According to HSE06 hybrid DFT, MgFe4P4O16 in P-1, #2 has a highest Fe on-site moment magnitude within atom-centered spheres of 3.98 μB and a highest O on-site moment magnitude within atom-centered spheres of 0.12 μB.
According to r2SCAN meta-GGA, Rb3B12H12Br in R-3m, #166 has a Bader volume averaged over Rb sites of 28.3 Å³, a Bader volume averaged over B sites of 6.7 Å³, a Bader volume averaged over H sites of 10.9 Å³ and a Bader volume averaged over Br sites of 43.6 Å³.
At the r2SCAN meta-GGA level, Zr3MgO in Cmcm, #63 shows a g(EF) of 0.56 per eV per atom.
Experiment gives Ni2VGa (Fm-3m) a volume of 12.23 Å³/atom (diffraction). At the r2SCAN meta-GGA level, Ni2VGa in Fm-3m shows a mean atomic volume of 11.9 A^3/atom.
At the r²SCAN+SOC level, CdBeSi2P4 in I-4, #82 shows an undoped a-axis Seebeck coefficient at 900 K of -73 μV/K and a Seebeck coefficient Sc of the undoped material at 900 K of -229 μV/K.
According to r2SCAN meta-GGA, RhIrZn2 in Cm has a Vzz(Rh) of 2.78 ×10²¹ V/m².
At the r2SCAN meta-GGA level, Na3MgRu2O6 in P-1 shows a largest local spin moment inside an integration sphere of 0.29 μB.
According to HSE06+SOC, holes in yttrium oxyorthogermanate (Y2GeO5) in P21/c, #14 has a thermopower at 300 K for a doping level of 1e+18 cm⁻³ of 716 μV/K, a thermopower at 300 K for a doping level of 1e+19 cm⁻³ of 518 μV/K, a thermopower at 300 K for a doping level of 1e+20 cm⁻³ of 319 μV/K and a thermopower at 300 K for a doping level of 1e+21 cm⁻³ of 119 μV/K.
At the r²SCAN+rVV10 level, CuFeO2(01-12) [R-3m] grown on Ga2O3(100) [C2/m] shows a work of separation per unit area of 1.53 J m⁻², a shortest film–substrate distance of 1.95 Å and an interface dipole potential of 0.00934 eV.
At the r2SCAN meta-GGA level, Al3Zn2Ba2 in C2/m, #12 shows a mean atomic volume of 27.9 A^3/atom.
According to r2SCAN meta-GGA, Si68N24O8 glass (density 2.502 g/cm³) (remark: a learned potential made the glass) has an εs of 12.880.
At the r²SCAN+rVV10 level, InAs(110) [F-43m] grown on RbH(110) [Fm-3m], fit 3 shows a work of separation per unit area of 1.01 J m⁻², a shortest film–substrate distance of 1.88 Å and an interface dipole potential of 3.30 eV.
According to r²SCAN+rVV10, K6Tl2Sb3 in C2/c has a hole effective mass at 16° from the normal to the bc plane of 0.56 m_0, a valence-band hole effective mass at an angle of 16° to c of 3.7 m_0 and a hole effective mass along the b axis of 4.9 m_0.
According to DFT (PBEsol), Pt6HfCr in P4/mmm, #123 has a density ρ of 19.14 g cm⁻³, a mean NN distance of 2.760 Å, a cell parameter a of 3.932 Å, a c of 7.860 Å and a mean bond length between the Hf site and its 12 nearest neighbours of 2.798 Å.
At the r2SCAN meta-GGA level, BaRh2Ga9 in P6/mmm shows a L* value of 83, an a* value of 1, a CIELAB b* (+ yellow, − blue) of 0.00 and a C* value in CIELAB color space of 2.
At the r²SCAN+rVV10 level, magnesium hexafluoroarsenate (Mg(AsF6)2) in P-1, #2 shows a largest phonon frequency in the Brillouin zone of 794 cm⁻¹, a highest zone-centre LO frequency of 794 cm⁻¹, an average phonon wavenumber of 359 cm⁻¹, a Debye temperature θD from the average phonon frequency of 689 K, a maximum phonon gap width Δω_max of 58 cm⁻¹ and a zero-point vibrational energy of 66.8 meV per atom.